DFT results

Q: What does HSE06+SOC give for negative charge carriers (e⁻) in Al(OH)<sub>2</sub>Cl·2H<sub>2</sub>O (C2/c, monoclinic)?
A: The Seebeck coefficient at 900 K and a carrier concentration of 1e+18 cm⁻³ is -544 uV/K, the Seebeck coefficient at 900 K and a carrier concentration of 1e+19 cm⁻³ is -347 uV/K and the Seebeck coefficient at 900 K and a carrier concentration of 1e+20 cm⁻³ is -164 uV/K.

Task: estimate the GGA-PBEsol result for Ga<sub>2</sub>MgSrZn (100) (I-4m2, tetragonal) (6.5 Å film).
Answer: surface energy γ 1.0 J/m²

Task: estimate the HSE result for a Pt atom occupying an Ag lattice site (PtAg) in silver tetracyanoborate (P-43m, cubic) (1 in 4).
Answer: calculated energy separation between the highest filled and lowest empty states 2.687 eV, total magnetic moment per cell 1 μB and largest local magnetic moment (spin contribution) 0.736 μB

Task: estimate the AMSET without the carriers' screening of phonons (r2SCAN's bands fitted to HSE06's, with spin-orbit coupling) result for BiGeTe<sub>3</sub> (R-3, rhombohedral) (temperature: 600, bands: hse06, carriers: electrons, doping: 19).
Answer: n-type Seebeck coefficient S (10¹⁹ cm⁻³, 600 K, AMSET) -133 uV/K, AMSET-calculated power factor (PF) at 600 K, maximised over electron concentration 4.6 μW/(cm K²), maximum n-type power factor along the best axis at 600 K (AMSET) 6.7 μW/(cm K²), n-type power factor anisotropy at 600 K (AMSET, best-axis peak over worst-axis value at the same doping) 13.2 and peak n-type ZT at 600 K with an assumed lattice thermal conductivity 0.22

Task: estimate the r²SCAN result for PRhSe (Pmn2<sub>1</sub>, orthorhombic).
Answer: formation energy relative to the convex hull 45 meV/atom, E<sub>coh</sub> 4.50 eV atom⁻¹ and ρ 6.94 g/cm³
In experiments on PRhSe (pyrite type, P213), the density is 7.26 g/cm³ (298 K, ordered, X-ray density).

Task: estimate the MGGAC result for Ag<sub>2</sub>Bi<sub>3</sub>In (Amm2, orthorhombic) (+1.5% biaxial strain in the (001) plane, other dimensions held).
Answer: density of states within about 0.2 eV of the Fermi energy 0.409 states/eV per atom

Task: estimate the LAK result for CoPt<sub>3</sub> (Pm-3m, cubic).
Answer: bulk modulus B<sub>0</sub> 193 GPa

Q: What does r2SCAN+rVV10 give for a Ta(110) coating on Sr-terminated orthorhombic perovskite-structured SrZrO<sub>3</sub>(101)?
A: The interfacial distance is 2.42 Å.

Task: estimate the HSE result for octalithium silicate (P6<sub>3</sub>cm, hexagonal).
Answer: calculated band gap E<sub>g</sub> 6.5 eV

Q: What does r²SCAN give for GaHf<sub>2</sub>Pd<sub>9</sub> (P4/mmm, tetragonal)?
A: The density of states at the Fermi energy is 0.21 per eV per atom.

Q: What does r²SCAN give for Co<sub>5</sub>NiPt<sub>6</sub> (Immm, orthorhombic)?
A: The μ_Ni is 0.98 μB.

Q: What does r2SCAN+rVV10 give for In<sub>6</sub>S<sub>7</sub>(001) (P2<sub>1</sub>/m) with a Sr<sub>2</sub>NI(10-14) (R-3m) overlayer?
A: The W<sub>sep</sub> is 0.89 J/m², the shortest nearest-neighbour distance across the interface is 2.30 Å and the interface dipole (ID) is -2.88 eV.

Q: What does r²SCAN give for La<sub>3</sub>PdRh (P-1, triclinic)?
A: The formation energy is -0.7 eV atom⁻¹.

Q: What does LAK give for F<sub>6</sub>MoPb (P312, trigonal) (+3% uniaxial strain along [0001])?
A: The largest local magnetic moment (spin contribution) is 1.705 μB.

Q: What does r2SCAN+U and HSE06 give for BaMn<sub>2</sub>O<sub>7</sub>Si<sub>2</sub> (C2/c, monoclinic)?
A: The ion-clamped dielectric constant is 2.95, the ε<sub>ion</sub> is 7.24, the refr. index is 1.72, the linear birefringence is 0.029, the sub-bandgap reflectance is 0.070 and the electronic polarizability volume is 15.6 Å³ per formula unit.

Task: estimate the r²SCAN result for GaIn<sub>2</sub>Mg<sub>7</sub> (P3m1, trigonal).
Answer: unscreened intraband plasma energy 4.60 eV, lowest bare plasma energy over all polarisations 4.12 eV, lowest plasmon energy 11.43 eV, solar absorptivity of the opaque material 35 %, visible light transmittance of a 10 nm film 7 % and width of the photon-energy range with hyperbolic dispersion 0.00 eV

Q: What does r2SCAN+rVV10 give for TiO<sub>2</sub>(101) (I4<sub>1</sub>/amd) with a V<sub>2</sub>AlC(0001) (P6<sub>3</sub>/mmc) overlayer (remark: this method failed a lab check: work of separation)?
A: The W<sub>sep</sub> is 2.54 J/m².

Q: What does r²SCAN give for BaMg<sub>2</sub>Tl<sub>2</sub> (I4/mmm, tetragonal)?
A: The (ρλ)_max (worst transport axis) is 19.2 ×10⁻¹⁶ Ω m².

Task: estimate the r²SCAN result for CeCuMgS<sub>3</sub> (P2<sub>1</sub>/m, monoclinic).
Answer: effective mass of electrons 0.70 mₑ

Q: What does r²SCAN give for PtInTe (Pca21)?
A: The NN Pt–Te separation is 2.67 Å and the NN Pt–In separation is 2.71 Å.

Task: estimate the r²SCAN result for BaPtH4 (Immm) (at 300 K).
Answer: frequency ω at which the normalized cumulative κ<sub>L</sub> of 100 nm grains reaches 50% 56 cm⁻¹ and frequency ω at which the normalized cumulative κ<sub>L</sub> of 100 nm grains reaches 90% 94 cm⁻¹

Task: estimate the r²SCAN result for AgIn<sub>3</sub>Ti<sub>2</sub> (P4/mmm, tetragonal).
Answer: d(log moment)/d(log volume) 11.8 and incompressibility K 87.3 GPa

Q: What does r²SCAN give for Y2SiO4Se (Pbcm)?
A: The energy separation ΔE to the next valence band is 0.00 eV.

Q: What does r2SCAN shifted to the HSE06 gap give for As<sub>2</sub>Ca<sub>2</sub>Zn (Ibam, orthorhombic)?
A: The calculated optical absorption onset relative to E<sub>g</sub> is 0.84 eV, the optical absorption edge at 10 μm⁻¹ (direct transitions only) is 2.51 eV, the direct contribution to the absorption coefficient at 589 nm is 2.2 per μm and the ideal solar cell efficiency for a 0.5 μm thick absorber with direct absorption only is 12.3 %.

Q: What does r2SCAN with HSE06 band edges give for Li on Mg's site in Mg5SeS4 (I4/mmm) (site 2a at 0 0 0) (remark: further charges may be stable)?
A: The (0/-) acceptor level above the valence band is 0.54 eV and the (0/-) acceptor level below the conduction band is 2.98 eV.

Task: estimate the r²SCAN result for AsCrPd<sub>5</sub> (100) (P4/mmm, tetragonal) (CrPd<sub>2</sub> termination above Pd<sub>3</sub>As).
Answer: work function Φ 4.5 eV

Q: What does GW (G0W0@r2SCAN) give for ordered In<sub>0.75</sub>Al<sub>0.25</sub>P (P-43m, cubic)?
A: The calculated E<sub>g</sub> (direct) is 2.11 eV, the quasiparticle renormalization factor Z at the VBM is 0.76, the Z(CBM) is 0.78, the calculated electronic band gap E<sub>g</sub> with SOC included is 2.09 eV and the calculated lowest direct energy gap with spin–orbit effects is 2.09 eV.
When In0.75Al0.25P (alloy, P63mc) is measured, the band gap is 2.05 eV (nanostructure, 300 K, cathodoluminescence).

Q: What does PET-OMat-S (machine-learned potential) give for Cr<sub>3</sub>Mn<sub>4</sub> (I4/mmm, tetragonal) (remark: without LO-TO splitting)?
A: The highest phonon wavenumber at q = 0 (without LO–TO splitting) is 287 cm⁻¹.

Task: estimate the r²SCAN result for Ni<sub>3</sub>O<sub>20</sub>Ta<sub>7</sub> (001) (P-1, triclinic).
Answer: work function Φ 4.0 eV

Q: What does r2SCAN+rVV10 give for FePtSe<sub>4</sub> (C2/m, monoclinic)?
A: The N(E<sub>F</sub>) including spin-orbit coupling is 0.33 per eV per atom.

Task: estimate the GGA-PBEsol result for F<sub>6</sub>NaU (R-3, rhombohedral) (remark: doubtful: the cell is unstable against strain in DFT).
Answer: elastic modulus C<sub>11</sub> 22.22 GPa, elastic modulus C<sub>12</sub> 33.77 GPa, elastic modulus C<sub>13</sub> 4.23 GPa, elastic modulus C<sub>33</sub> 16.19 GPa and elastic modulus C<sub>44</sub> 2.13 GPa

Q: What does HSE give for TaNi (P4/nmm) (+0.75% biaxial strain in the (001) plane)?
A: The calculated band gap E<sub>g</sub> is 0.0 eV.